First-principles data

formula & symmetry & system & functional & remark & result & experimental value \\
\hline
monoclinic Sr2ZnPN & P2_1/m & - & r2SCAN + SOC & - & undoped Seebeck coefficient (best conducting, 600 K) 739 μV/K; undoped Seebeck coefficient (best conducting, 900 K) 498 μV/K; undoped Seebeck coefficient (second, 600 K) -472 μV/K; undoped Seebeck coefficient (second, 900 K) -316 μV/K; undoped Seebeck coefficient (third, 600 K) -277 μV/K; undoped Seebeck coefficient (third, 900 K) -271 μV/K & - \\
trigonal Cu2GaAlO4 (copper gallium aluminum oxide) & P-3m1 & (10-10) face, terminated by CuO2 over GaAl, from the bulk band edges & DFT (r2SCAN) & - & surface ionization energy 5.26 eV & - \\
rhombohedral Ba2Mg(BO3)2 & R-3m & silicon at the boron position & r2SCAN with HSE06 band edges & - & transition level above valence band (+1/0) 3.33 eV; transition level below conduction band (+1/0) 3.28 eV; transition level above valence band (0/-1) 3.48 eV; transition level below conduction band (0/-1) 3.12 eV & - \\
hexagonal Ca5Pb9MnSi9O33 & P-6 & - & r2SCAN+U shifted to the HSE06 gap & - & refractive index at long wavelengths 1.89; electronic permittivity 3.55; refractive index at 589 nm 1.93; birefringence at long wavelengths 0.009; birefringence at 589 nm 0.011; Abbe number 30 & refractive index = 1.91 (ganomalite, at 589 nm, in the basal plane) \\
orthorhombic Nb5Ga2Sn intermetallic & Fmmm & - & DFT (r2SCAN) & - & volume 17.6 Å³ per atom & - \\
rhombohedral Ca3Ni8Pd intermetallic & R-3m & - & DFT (r2SCAN) & - & plasma frequency 3.16 eV; rms Fermi velocity 3.06 ×10⁵ m/s; resistivity times mean free path 16.9 ×10⁻¹⁶ Ω m²; lowest plasma frequency 2.58 eV; highest plasma frequency 3.41 eV; resistivity times mean free path along best axis 14.3 ×10⁻¹⁶ Ω m² & - \\
trigonal Zr9C (zirconium carbide) & P-3m1 & - & DFT (r2SCAN) & - & density 6.32 g/cm³; energy above competing phases 81 meV/atom; cohesive energy 6.02 eV/atom; states at Fermi level 0.70 per eV per atom & - \\
monoclinic C5H11NO5 & Cc & - & r2SCAN+rVV10 & - & volume 8.0 Å³ per atom & volume = 8.36 Å³/atom (122 K, diffraction) \\
orthorhombic ScSnSe3 (scandium tin selenide) & Cmc2_1 & - & r2SCAN + SOC & The undoped crystal's own electrons and holes change the coefficient by 10 μV/K or more up to 10²¹ per cm³ at 300 K, up to 10²¹ at 600 K and up to 10²¹ at 900 K, and the second set's often at heavier doping and lower temperature too. Those values, of which some even have their sign reversed, hang on the overlap, and on giving electrons and holes the same relaxation time. r2SCAN can close a real gap. HSE06 gives these bands no gap & undoped conductivity over relaxation time (300 K) 120 ×10¹⁸ per Ω m s; undoped conductivity over relaxation time (600 K) 120 ×10¹⁸ per Ω m s; undoped conductivity over relaxation time (900 K) 120 ×10¹⁸ per Ω m s & - \\
monoclinic LaNbVO6 (lanthanum niobium vanadium oxide) & C2 & - & r2SCAN+U & - & density 5.22 g/cm³ & - \\
monoclinic Ba8In2Ge (barium indium germanide) & C2/m & - & DFT (r2SCAN) & - & resistivity times mean free path along worst axis 131 ×10⁻¹⁶ Ω m²; spin polarisation of current 97 % & - \\
orthorhombic RhPd5In6 intermetallic & Cmmm & - & DFT (r2SCAN) & - & colour CIELAB (L*) 68; colour CIELAB (a*) 5; colour CIELAB (b*) -4; colour CIELAB (C*) 6 & - \\
orthorhombic SrRhSn2 intermetallic & Cmcm & - & DFT (r2SCAN) & - & unscreened plasma energy of free electrons 4.34 eV; least unscreened plasma energy over polarisations 3.48 eV; lowest plasmon 12.78 eV; sunlight absorbed by an opaque piece 47 %; daylight through a 10 nm film 40 %; width of hyperbolic range 0.00 eV & - \\
trigonal SrCd2As2 (strontium cadmium arsenide) & P-3m1 & T = 300 K & r2SCAN+rVV10 & - & lattice thermal conductivity (a) 3.5 W/(m K); lattice thermal conductivity (b) 3.5 W/(m K); lattice thermal conductivity (c) 2.7 W/(m K) & - \\
rhombohedral La9Al5S21 (lanthanum aluminum sulfide) & R3 & - & DFT (r2SCAN) & - & magnetic moment 0.00 μB per atom & - \\
trigonal Sc2WN4 (scandium tungsten nitride) & P-3m1 & - & DFT (r2SCAN) & - & calculated band gap 1.93 eV & - \\